Simulation summary

SrGeWO6 (space group P312), at 600 K by r²SCAN => median MFP of heat-carrying phonons 8.4 nm, median group velocity v<sub>g</sub> of the heat carriers 2.6 km/s, τ<sub>median</sub> of heat-conducting phonons 3.2 ps
MgZn2Sb3 (space group P21/c) by HSE => calculated energy band gap 0.81 eV
AlSb (111)B covered by Cu<sub>3</sub>Al (100) by r2SCAN+rVV10 with HSE06 band edges (remark: this method failed a lab check: a barrier's change between two metals on one substrate) => electron barrier height 1.12 eV, hole barrier height 0.43 eV
Na4Cl3Br (space group Pm-3m) by GGA-PBEsol => static dielectric constant κ 6.5
monoclinic KTlOsF<sub>6</sub> (space group C2, no. 5) by r²SCAN => magnetic ordering (Curie) temperature 0.29 K, mean-field estimate of the ordering temperature 0.49 K, Θ<sub>CW</sub> 0.49 K, bandwidth of spin-wave excitations 0.41 meV
cubic Ag<sub>3</sub>TaSe<sub>4</sub> (space group P-43m, no. 215) by HSE => optical dielectric constant 4.88, refractive index 2.21, Δn 0.000, electronic zero-frequency reflectivity R(0) 0.142, electronic polarizability 31.3 Å³ per formula unit
orthorhombic YScZr<sub>2</sub> (space group Amm2, no. 38) by r²SCAN => ⟨ε<sub>2</sub>^inter⟩ (800–2500 nm) 30
monoclinic Tl<sub>2</sub>CeAs<sub>2</sub>O<sub>6</sub> (space group C2/m, no. 12) by r2SCAN+rVV10 => effective density of states for holes at T = 300 K 3.2e+19 per cm³, VB1–VB2 splitting 1.14 eV
PdTi2S6 (space group P-1) by r2SCAN+rVV10 => C44 19.5 GPa, C55 28.0 GPa, C66 12.4 GPa, C14 -0.8 GPa, C15 2.2 GPa, C16 -0.5 GPa
hexagonal scandium monoselenide (ScSe) (space group P-6m2, no. 187) by rSCAN => cell volume per atom 20.6 Å3/atom; vs experiment: ScSe (Fm-3m): volume 20.09 Å³/atom (diffraction)
LaMgSiO4F (space group C2/c) by a hybrid's calculation of manganese's light (HSE06 ΔSCF on r2SCAN+U's structure, scaled to measurement) => luminescence energy of divalent manganese 1.71 eV
Y2W2Se9 (space group P-1) by PET-OMAD-S (machine-learned potential) => cell volume per atom 24.4 Å3/atom
tetragonal Sc<sub>4</sub>HfAu<sub>5</sub> (space group P4/mmm, no. 123) by r²SCAN (remark: metallic, and in good metals electrons carry most of the heat) => ratio of bulk to shear moduli (K/G) 3.04, longitudinal sound velocity 3.90 km/s, sound velocity v<sub>T</sub> (shear mode) 1.87 km/s, v<sub>m</sub> 2.10 km/s, T<sub>D</sub> 233 K, κ<sub>L</sub>,min 0.59 W/(m·K)
tetragonal Sr<sub>2</sub>Fe<sub>3</sub>O<sub>6</sub>Se (space group I-42m, no. 121) by HSE => calculated direct band gap 2.93 eV, calculated energy gap including spin-orbit interaction 2.83 eV, density 3.63 g cm⁻³
Pm-3m Ti3AlN(100) on Immm Rb2PtS2(001) by r2SCAN+rVV10 with HSE06 band edges (remark: this method failed a lab check: a barrier's change between two metals on one substrate) => electron barrier height 1.84 eV, hole barrier height 0.567 eV
hexagonal Sr<sub>2</sub>NiAgAs<sub>2</sub> (space group P-6m2, no. 187) by r²SCAN => closest Ag–As contact distance 2.48 Å, closest Ni–As contact distance 2.48 Å, closest Sr–Ni contact distance 3.25 Å
hexagonal Ti<sub>4</sub>SiN<sub>3</sub> (space group P6<sub>3</sub>/mmc, no. 194) by r²SCAN => optical reflectivity R at 450 nm 54 %, optical reflectivity R at 550 nm 71 %, optical reflectivity R at 633 nm 68 %, optical reflectivity R at 650 nm 68 %
orthorhombic InAlS<sub>3</sub> (space group Cmc2<sub>1</sub>, no. 36), calculated at 600 K by r2SCAN+rVV10 => median MFP of heat-carrying phonons 13 nm, median group velocity v<sub>g</sub> of the heat carriers 2.5 km/s, τ<sub>median</sub> of heat-conducting phonons 3.9 ps
C16H18CuN4O12 (space group P-1) by r2SCAN+rVV10 => total magnetic moment per atom 0.02 Bohr magnetons per atom
triclinic Hf<sub>15</sub>SiO<sub>32</sub>(101) surface (space group P1, no. 1) by r²SCAN => surface energy σ 1.26 J m-2
MgZrPd2 (space group I-4m2) by EAM (force field) => cell volume per atom 18.5 Å3/atom
tetragonal La<sub>2</sub>Pd<sub>9</sub>Bi (space group P4/mmm, no. 123) by r²SCAN => density of states at the Fermi level with spin-orbit coupling 0.24 per eV per atom
CsKAgSb (space group P21/m), -2.4% biaxial strain in the (001) plane by DD-r2SCANH => calculated energy band gap 1.96 eV
orthorhombic CaPdBi<sub>2</sub> (space group Cmcm, no. 63) by r2SCAN+rVV10 (remark: metallic, and in good metals electrons carry most of the heat) => ratio of bulk to shear moduli (K/G) 4.26, longitudinal sound velocity 3.07 km/s, sound velocity v<sub>T</sub> (shear mode) 1.30 km/s, v<sub>m</sub> 1.47 km/s, T<sub>D</sub> 148 K, κ<sub>L</sub>,min 0.36 W/(m·K)